Simulation summary

* Mg2(Se2O5)(SeO3) (P-1): r2SCAN shifted to the HSE06 gap refractive index n at 41° from [010] (λ = 589 nm) 1.82, index of refraction at 589 nm along a principal axis tilted 49° from a 1.88, index of refraction at 589 nm along a principal axis tilted 42° from a 2.00
* sorensenite (Na4Be2SnSi6O18·2H2O): r2SCAN m_e* 0.61 mₑ
* interfacial phosphorus impurity on silicon lattice sites, Pt2Si(001) on Si(001), 1.69×10¹⁴ per cm²: r2SCAN (remark: the contact is strongly strained; an idealized interface; this method failed its lab check) dopant segregation energy (interface minus Si bulk) -0.23 eV, interfacial segregation energy relative to bulk Pt2Si -1.04 eV, transfer energy from bulk Si to bulk Pt2Si 0.81 eV
* praseodymium silver antimonide (PrAgSb2) (P4/nmm): r2SCAN superconducting Tc at mu* = 0.10 in the absence of 4f moments 0.12 K, superconducting Tc at mu* = 0.16 in the absence of 4f moments 0.00 K
* intermetallic Sc2Ag2AlIn (Pm): LDA (remark: doubtful: it includes the strain energy of another functional's geometry) formation energy referenced to the P-6m2 phases of ScAgIn and ScAgAl 12.36 meV/atom
* BaBe13 (Fm-3c): r2SCAN bulk modulus 89 GPa
* intermetallic Sr2Al3 (Fdd2): r2SCAN d_NN(Al–Al) 2.72 Å, closest Sr–Al contact distance 3.30 Å
* P42/mnm FeGa3(101) on Fm-3m HfO2(110): r2SCAN+rVV10 work of interfacial separation 1.46 J m-2, smallest cross-interface atomic separation 1.86 Å, interface dipole barrier 1.43 eV
* ferroelectric LiNbO3 (R3c), +3.6% shear strain between [0001] and [1-100]: HISS calculated E_g (direct) 5.766 eV; vs experiment: unstrained LiNbO3 (R3c): smallest direct gap 4.12 eV (optical absorption)
* rubidium copper thorium telluride (Rb2Cu2ThTe4) (C2/m): r2SCAN+rVV10 shifted to the HSE06 gap calculated onset–gap separation (E_onset − E_gap) 0.61 eV, direct-transition absorption onset at α = 10 × 10⁴ cm⁻¹ 2.56 eV, direct optical absorption coefficient α at λ = 589 nm 1.9 per μm, ideal PCE at 0.5 μm absorber thickness (direct transitions only) 16.8 %
* barium aluminum silicide (Ba4AlSi3) (Pmm2): r2SCAN volume per atom 33.2 Å³ per atom
* cesium rhodium hydride (CsRhH4) (C2/c): r2SCAN electron m* at 13° relative to the a–b plane normal 0.33 mₑ, electron m* (∥ b) 0.97 mₑ, effective mass of electrons at an angle of 13° to the crystallographic a axis 1.6 mₑ
* Hf5Sn3 (P63/mcm), 119Sn Mössbauer spectrum: r2SCAN Sn isomer shift relative to CaSnO3 or SnO2 1.58 mm/s, Sn quadrupole splitting -0.97 mm/s, V_zz(Sn) 10.4 ×10²¹ V/m², asymmetry parameter η of the Sn EFG tensor 0.92
* cesium lead niobium chloride (Cs2PbNb6Cl18) (R-3): r2SCAN+rVV10 volume per atom 25.0 Å³ per atom; vs experiment: volume 25.16 Å³/atom (293 K, diffraction)
* yttrium nickel selenide (Y5NiSe4) (I4/m): r2SCAN volume per atom 23.9 Å³ per atom
* IGTO glass (Sn:Ga:In = 56:23:21): r2SCAN+rVV10 (remark: a learned potential made the glass) mean Born charge of Ga 3.02 e, mean Born charge of In 3.38 e, mean Born charge of O -2.06 e, mean Born charge of Sn 4.04 e
* lanthanum iron nickel arsenide (La2FeNi3As4) (P-4m2): r2SCAN plasma frequency 2.27 eV, rms band velocity at the Fermi level 2.47 ×10⁵ m/s, ρλ 28.5 ×10⁻¹⁶ Ω m², lowest plasma frequency ω_p 1.31 eV, ω_p,max 2.63 eV, electrical resistivity times electron mean free path (ρ·λ) for transport along the best axis 22.6 ×10⁻¹⁶ Ω m²
* BaTmCo4O7 (P1): HSE06 (remark: 4f levels left out) calculated band-gap energy 1.91 eV
* Fr2YCuBr6 (Fm-3m): r2SCAN+rVV10 shifted to the HSE06 gap refractive index in the long-wavelength limit 1.88, ε_inf 3.55, RI at 589 nm 1.93, V_d 29, direct-transition absorption onset at α = 1 × 10⁴ cm⁻¹ 4.37 eV, calculated onset–gap separation (E_onset − E_gap) 0.28 eV
* NiNb2S6 (C2/m), sheet, 2 layers: r2SCAN+rVV10 cleavage energy E_cl 0.37 J m-2
* intermetallic SrIrGa4 (Pmma): r2SCAN N(E_F) 0.26 per eV per atom
* Hf2N2Se (P63/mmc), chromium replacing hafnium: HSE06 (0/-1) level relative to the valence band maximum 0.38 eV, (0/-1) level's depth below the conduction band minimum 1.09 eV, (-1/-2) level relative to the valence band maximum 1.17 eV, (-1/-2) level's depth below the conduction band minimum 0.30 eV
* cobalt copper oxide (CoCuO4) (I41md), at 4 GPa: MS0 (remark: doubtful: the run may have ended in a false, metastable or unconverged electronic or spin state) net magnetic moment μ 0.43 μB/atom
* intermetallic RuRh4Pt5 (P4/mmm): r2SCAN closest Ru–Pt contact distance 2.71 Å, d_NN(Pt–Pt) 2.73 Å, d_NN(Rh–Rh) 2.73 Å